Task: give the experimental result for PdTe (NiAs-type hexagonal, P63/mmc, 4 atoms per cell, powder X-ray diffraction).
Answer: conventional cell volume 84.67 Å³, or 21.17 Å³ per atom

Q: What conventional cell volume has been measured for Ba3Er4O9 (R3, hexagonal axes, 48 atoms per cell, diffraction)?
A: 804.4 Å³, or 16.76 Å³ per atom.

Task: give the experimental result for Ti3AlC2 (P63/mmc, Z = 2, polycrystal).
Answer: conventional cell volume 151.7 Å³, or 12.64 Å³ per atom

Q: What conventional cell volume has been measured for Li4HN (I41/a, Z = 4, 293 K, diffraction)?
A: 234.9 Å³, or 9.79 Å³ per atom.

Task: give the experimental result for Zr2TlC (Cr2AlC type (H-phase), P63/mmc, 8 atoms per cell).
Answer: conventional cell volume 144.6 Å³, or 18.08 Å³ per atom

Task: give the experimental result for RbCO2 (Pbam, 16 atoms per cell, diffraction).
Answer: conventional cell volume 257.4 Å³, or 16.09 Å³ per atom

Task: give the experimental result for NaPH2O4 (P21/c, 64 atoms per cell, diffraction).
Answer: conventional cell volume 736.5 Å³, or 11.51 Å³ per atom

Task: give the experimental result for EuH2 (Pnma, 12 atoms per cell, powder X-ray diffraction).
Answer: conventional cell volume 172.3 Å³, or 14.36 Å³ per atom

Task: give the experimental result for Yb2Ti2O7 (Fd-3m, 88 atoms per cell, diffraction).
Answer: conventional cell volume 1027 Å³, or 11.67 Å³ per atom

Task: give the experimental result for SrFe0.5Ti0.5O3 (alloy, cubic perovskite, doubled cell, Fm-3m, 40 atoms per cell, powder, 298 K, annealed in nitrogen).
Answer: conventional cell volume 478.3 Å³, or 11.96 Å³ per atom

Q: What conventional cell volume has been measured for AuSb2 (C2 (pyrite type), Pa-3, Z = 4)?
A: 292.8 Å³, or 24.40 Å³ per atom.

Task: give the experimental result for Rb2IrF6 (hexagonal, P-3m1, Z = 1, X-ray powder diffraction).
Answer: conventional cell volume 147.8 Å³, or 16.43 Å³ per atom

Q: What conventional cell volume has been measured for ZnPH5CNClO3 (P21/c, Z = 4, diffraction)?
A: 576.9 Å³, or 11.09 Å³ per atom.

Q: What conventional cell volume has been measured for Ga2Li3 (Al2Li3 type, R-3m, hexagonal axes, 15 atoms per cell)?
A: 229.5 Å³, or 15.30 Å³ per atom.

Task: give the experimental result for Cr5Al8 (D8_10 type, R3m, hexagonal axes, 78 atoms per cell).
Answer: conventional cell volume 1111 Å³, or 14.25 Å³ per atom

Task: give the experimental result for ZnCO3 (calcite type, R-3c, hexagonal axes, Z = 6).
Answer: conventional cell volume 281.6 Å³, or 9.39 Å³ per atom